Computed values

Q: What does DFT (r2SCAN) give for BaCd in Pm-3m?
A: The electrical resistivity at 300 K is 26.1 μΩ cm.

Task: estimate the hybrid DFT (HSE06) result for HfSn2SeS5 in P3m1.
Answer: calculated energy band gap 1.28 eV

Task: estimate the VASP (PBEsol) result for N-doped (10^16.89 cm⁻³) ZnSe alloyed with 7% ZnS and grown at 1000 °C with an anion share of 0.18 (remark: in holes, at the solubility limit).
Answer: doping limit in cm⁻³ (log10) 18.11

Q: What does rev-vdW-DF2 give for BaMg2Sb2 in P-3m1?
A: The electron effective mass m* is 0.28 m_0.

Task: estimate the DFT (PBE) result for USiTe3 in R-3.
Answer: mean atomic volume 36.5 Å^3/atom

Task: estimate the hybrid DFT (HSE06) result for KZn(CO3)F in P-6.
Answer: calculated energy band gap 6.30 eV

Experiment gives LiBr (Fm-3m) a shear modulus of 15.06 GPa (rock salt, 295 K, Hill average of single-crystal elastic constants, ultrasonic pulse), a Young's modulus of 37.67 GPa (NaCl structure, polycrystal, 298 K, Voigt-Reuss-Hill average of single-crystal constants, from single-crystal elastic constants), a C11 of 39.4 GPa (rocksalt) and a C12 of 18.8 GPa (rock salt, single crystal).
Task: estimate the DFT (r2SCAN) result for rocksalt lithium bromide in Fm-3m.
Answer: Hill-averaged shear modulus G_H 16.70 GPa, Hill Young's modulus E_H 41.35 GPa, elastic tensor component C11 46.06 GPa and elastic tensor component C12 16.43 GPa

Experimentally, SnO2 (P42/mnm) at ambient pressure has a volume of 11.92 Å³/atom (diffraction).
Task: estimate the LAK result for rutile SnO2 in P42/mnm (at 8 GPa).
Answer: mean atomic volume 11.8 Å^3/atom

Task: estimate the GFN1-xTB (tight binding) result for fluorite-type CoSi2 in Fm-3m (-0.5% biaxial strain in the (111) plane).
Answer: lowest zone-center optical phonon frequency (negative if imaginary) 310.8 cm^-1

Q: What does r²SCAN+U give for CoTaO4 in I41md (spin-unpolarized)?
A: The density is 8.19 g cm⁻³.

Q: What does DFT (r2SCAN) give for Th2PbBi in R-3m?
A: The density is 10.69 g cm⁻³, the cohesive energy per atom is 4.88 eV atom⁻¹ and the D(E_F) is 0.542 per eV per atom.

In experiments on MgTe (P63mc), the formation enthalpy is -208 kJ/mol (powder, tabulated experimental enthalpy).
Task: estimate the DFT (PBE) result for MgTe in Fm-3m.
Answer: formation energy -0.81 eV atom⁻¹

Task: estimate the LAK result for Mo3W in Fm-3m.
Answer: mean atomic volume 16.4 Å^3/atom

Task: estimate the DFT (r2SCAN) result for MnCoB8 in P2/m.
Answer: formation energy -0.13 eV atom⁻¹

Q: What does PET-OMat-S+D3(BJ) (machine-learned potential) give for neutral sulfur on the tellurium site (STe) (site 2 of 2) in Ga4Te2SeS in P3m1 (32 atoms per supercell, pure elements as reference)?
A: The ΔE_f is -0.90 eV.

Q: What does DFT (PBE) give for Rb4OBr2 in I4/mmm?
A: The density is 3.21 g cm⁻³, the energy relative to competing phases is 0 meV per atom and the cohesive energy per atom is 2.70 eV atom⁻¹.